When Ag (silver) is calculated with rev-vdW-DF2, the volume is 17.7 Å³ per atom. As measured, it has a volume of 17.05 Å³/atom (293 K, diffraction).
When wurtzite ZnTe (space group P63mc) is calculated with HSE, the volume is 29.1 Å³ per atom. Measurements on it find a volume of 27.59 Å³/atom (diffraction).
We ran r²SCAN on EuBeSbO₅ (space group C2/c, no. 15) and found that its volume is 11.6 Å³ per atom.
When BaPd₂B₂C (space group I4/mmm, no. 139) is calculated with r²SCAN, the volume is 14.3 Å³ per atom.
We ran GGA-PBEsol on Al₄Sb₃As (space group R3m, no. 160) and found that its volume is 27.7 Å³ per atom.
We ran r²SCAN on Li₃VO₄ (lithium orthovanadate) (space group P6₃mc, no. 186) and found that its volume is 10.4 Å³ per atom. Experimentally, Li3VO4 (Pmn21) has a volume of 10.65 Å³/atom (diffraction).
When CaBe₂As₂ (space group P3̄m1, no. 164) (-2% uniaxial strain along [0001]) is calculated with GGA-PBEsol, the volume is 17.2 Å³ per atom.
We ran PET-OMat-S (machine-learned potential) on AuAl3 (space group P63/mmc) and found that its volume is 18.2 Å³ per atom.
We ran r2SCAN+rVV10 on GeCl₄ (germanium tetrachloride) (space group I4̄3m, no. 217) and found that its volume is 33.3 Å³ per atom. In experiments on GeCl4 (P21/c), the volume is 29.76 Å³/atom (193 K, diffraction).
When ThCo2Ge2 (space group I4/mmm) is calculated with r²SCAN, the volume is 16.7 Å³ per atom.
When Ga₅AlAs₆ (space group Cm, no. 8) (+1.5% biaxial strain in the (001) plane) is calculated with MACE-MPA-0+D3(BJ) (machine-learned potential), the volume is 23.3 Å³ per atom.
We ran r²SCAN on CsBaBi (space group Pnma) and found that its volume is 50.9 Å³ per atom.
When TlPrHg₂Te₄ (space group P3̄m1, no. 164) is calculated with r2SCAN+rVV10, the volume is 35.6 Å³ per atom.
When B1 strontium sulfide (at 3 GPa) is calculated with r²SCAN, the volume is 26.2 Å³ per atom. As measured, SrS (Fm-3m) at ambient pressure has a volume of 27.14 Å³/atom (diffraction).
We ran DFT-LDA on B2 ruthenium monosilicide and found that its volume is 12.2 Å³ per atom.
When Li₂PtF₆ (lithium hexafluoroplatinate(IV)) (space group P3̄1m, no. 162) is calculated with r²SCAN, the volume is 10.3 Å³ per atom. As measured, Li2PtF6 (P21/c) has a volume of 11.02 Å³/atom (diffraction).
We ran DFT-LDA on Zn₂STe (space group P3m1, no. 156) (at 1 GPa) and found that its volume is 22.3 Å³ per atom.
We ran GGA-PBEsol on GaAlNP (space group Pmc2₁, no. 26) (-0.75% biaxial strain in the (001) plane) and found that its volume is 14.9 Å³ per atom.
When scheelite-type BaMoO4 (space group I41/a) is calculated with PET-OMAD-S (machine-learned potential), the volume is 16.5 Å³ per atom. Experimentally, BaMoO4 (I41/a) has a volume of 16.67 Å³/atom (298 K, diffraction).
When Ca₂TeS (space group P4/mmm, no. 123) is calculated with GGA-PBEsol, the volume is 27.1 Å³ per atom.
When CaAl₄O₇ (calcium dialuminate) (space group R3̄, no. 148) is calculated with r2SCAN+rVV10, the volume is 14.9 Å³ per atom. In experiments on CaAl4O7 (C2/c), the volume is 12.40 Å³/atom (diffraction).
We ran GGA-PBE on CaCd2Sb2 (space group P-3m1) and found that its volume is 29.3 Å³ per atom. In the lab, it shows a volume of 28.44 Å³/atom (diffraction).
When YCu (space group Pm-3m) is calculated with MACE-MPA-0 (machine-learned potential), the volume is 21.3 Å³ per atom.
When BaRh₄Ge₄ (space group I4/m, no. 87) is calculated with r²SCAN, the volume is 18.9 Å³ per atom.
We ran PET-MAD-S 1.6 (machine-learned potential) on rhombohedral aluminum carbide (space group R3̄m, no. 166) (+2.4% uniaxial strain along [0001]) and found that its volume is 11.7 Å³ per atom. When unstrained Al4C3 (R-3m) is measured, the volume is 11.42 Å³/atom (diffraction).
When Pb₂TiGeO₆ (space group P4mm, no. 99) is calculated with r2SCANh, the volume is 13.0 Å³ per atom.
When Sc₅S₄ (space group P3̄m1, no. 164) is calculated with GGA-PBEsol, the volume is 18.1 Å³ per atom.
We ran GGA-PBE on Cs2TlI3 (space group P-3m1) and found that its volume is 55.0 Å³ per atom.
When PbSe (lead selenide) (space group R3̄c, no. 167) is calculated with r2SCAN+rVV10, the volume is 30.5 Å³ per atom. As measured, PbSe (Fm-3m) has a volume of 28.67 Å³/atom (298 K, diffraction).
We ran r²SCAN on MnNiP (space group P6̄2m, no. 189) and found that its volume is 11.8 Å³ per atom.
When AgGeF₅ (space group I4̄, no. 82) is calculated with r2SCAN+rVV10, the volume is 13.8 Å³ per atom.
We ran optB88-vdW on HfSiC₂ (space group R3m, no. 160) (+2% uniaxial strain along [0001]) and found that its volume is 13.3 Å³ per atom.